DFT results

At the r2SCAN meta-GGA level, the Hf-Cr-Ru compound Hf5CrRu4 (space group #51) shows an average volume per atom of 17 Å3/atom. According to r2SCAN meta-GGA, Yb5Si3C (space group P63/mcm) has an average volume per atom of 21 Å3/atom. According to r2SCAN meta-GGA, BaW24Al4B24As2 (space group #111) has an average volume per atom of 12 Å3/atom. According to r2SCAN+U, Ba2CuZnFe2F14 (space group #15) has an average volume per atom of 13 Å3/atom. According to r2SCAN+rVV10, the tungsten aluminum bismuth phosphide WAl31Bi16P16 (space group #5) has an average volume per atom of 25 Å3/atom. According to HSE06+D3, MoNCl (space group #160) has an average volume per atom of 14 Å3/atom. At the r2SCAN+rVV10 level, the zinc indium chloride ZnInCl3 (space group #9) shows an average volume per atom of 28 Å3/atom. At the r2SCAN meta-GGA level, SnSi4C3Ge2 (space group #8) shows an average volume per atom of 15 Å3/atom. According to HSE06 hybrid DFT, RbGe3As3 (space group #62) has an average volume per atom of 28 Å3/atom. According to r2SCAN meta-GGA, ZnPb2SnS4 (space group C2/m) (remark: doubtful: it relaxed to a cell whose proportions differ from the given one's by over 8%) has an average volume per atom of 25 Å3/atom. According to HSE06 hybrid DFT, Al2SSe2 (space group #109) (-2.4% uniaxial strain parallel to [110]) has an average volume per atom of 27 Å3/atom. According to r2SCAN+U, Ag11V4O16 (space group P1) has an average volume per atom of 15 Å3/atom. According to MEAM (force field), A15 V3Pt (space group #223) has an average volume per atom of 14 Å3/atom. Experimentally, V3Pt (Pm-3n) has a volume of 13.89 Å³/atom (diffraction). According to r2SCAN meta-GGA, Fe24AsSe3S20 (space group #35) has an average volume per atom of 20 Å3/atom. According to HSE06 hybrid DFT, Au2Ge2BiSb (space group #6) (+0.5% uniaxial strain parallel to [001]) (remark: doubtful: it relaxed to a cell whose proportions differ from the given one's by over 8%) has an average volume per atom of 23 Å3/atom. According to r2SCAN+U, BaCo3(P2O7)2 (space group #14) has an average volume per atom of 12 Å3/atom. In the lab, it shows a volume of 11.99 Å³/atom (293 K, diffraction). According to r2SCAN+rVV10, C14H10N2O (space group #4) has an average volume per atom of 10 Å3/atom. According to r2SCAN meta-GGA, Be2SnSiP4 (space group #82) has an average volume per atom of 18 Å3/atom. At the r2SCAN meta-GGA level, LaCu4Al6 (space group Pbam) shows an average volume per atom of 16 Å3/atom. According to SevenNet-l3i5 (machine-learned potential), the tantalum cobalt nickel silicide Ta2CoNiSi4 (space group #6) has an average volume per atom of 13 Å3/atom. According to HSE06 hybrid DFT, the Ca-Pt-Al compound CaPt3Al2 (space group #191) has an average volume per atom of 18 Å3/atom. At the r2SCAN meta-GGA level, the V-Fe-Be-Al compound VFeBeAl (space group #216) shows an average volume per atom of 11 Å3/atom. At the r2SCAN meta-GGA level, the Hf-Zn compound HfZn3 (space group #63) shows an average volume per atom of 16 Å3/atom. At the PET-MAD (a learned potential that was trained on r2SCAN), at its own relaxed structure and not DFT's level, grossite CaAl4O7 shows an average volume per atom of 12 Å3/atom. Experimentally, it has a volume of 12.32 Å³/atom (diffraction).